DFT results

Crystal	Symmetry	System	Functional	Result	measured
Sn2C3Si3	Amm2	-	SCAN+rVV10	DOS within ~0.2 eV of EF 0.315 states/eV per atom	-
Na2Tl	C2221	-	r2SCAN	reflectance at 450 nm 69 %; reflectance at 550 nm 67 %; reflectance at 633 nm 66 %; reflectance at 650 nm 65 %	-
Mn3NiPt4	I4/mmm	-	r2SCAN	modulus of the Mn atomic spin moment with SO coupling 3.97 μB; modulus of the Ni atomic spin moment with SO coupling 1.06 μB; modulus of the Pt atomic spin moment with SO coupling 0.16 μB	-
Ti8TaNb6	R-3	-	r2SCAN	Ti 3d partial density of states at the Fermi level per eV per Ti atom 1.22; Ta 5d partial density of states at the Fermi level per eV per Ta atom 0.60; Nb 4d partial density of states at the Fermi level per eV per Nb atom 0.93	-
Ti2Ta2Ru3Cu	R3m	-	vdW-DF2	DOS within ~0.2 eV of EF 0.699 states/eV per atom	-
Mn3PtS8	R-3m	-	r2SCAN+rVV10	vibrational free energy at 50 K 45 meV per atom; vibrational free energy at 100 K 43 meV per atom; vibrational free energy at 200 K 31 meV per atom; vibrational free energy at 298 K 9 meV per atom; vibrational free energy at 600 K -97 meV per atom; vibrational free energy at 1000 K -297 meV per atom	-
arsenic (As)	Pm-3m	-	WC	volume per atom 19.7 A^3/atom	As (R-3m): volume 21.33 Å³/atom (78 K, diffraction)
ThFeAsN	P4/nmm	at T = 300 K	r2SCAN	median vg (heat carriers, lowest-κ direction) 1.7 km s⁻¹; median relaxation time of heat-carrying phonons along the lowest-κ direction 100 ps	-
Mg2FeIr5B2	P4/mbm	-	r2SCAN	volume per atom 12.8 A^3/atom	-
Nb2OsNiSn2	I-42d	-	PBEsol	shear modulus (VRH average) 74.13 GPa; aggregate Young's modulus Y (VRH) 194.2 GPa; elastic modulus C11 273.0 GPa; elastic modulus C12 121.4 GPa; elastic modulus C13 118.4 GPa	-
ScAu2Si	Cmcm	-	r2SCAN	volume per atom 17.5 A^3/atom	-
HgGa4As4Se	R3m	-	r2SCAN+rVV10 and r2SCAN	peak electromechanical coupling k² of the shear thickness mode 0.7 %; maximum effective transverse piezoelectric stress constant of a clamped thin film 0.22 C m⁻²; maximum piezoelectric energy-harvesting figure of merit (FOM) 0.4 GPa	-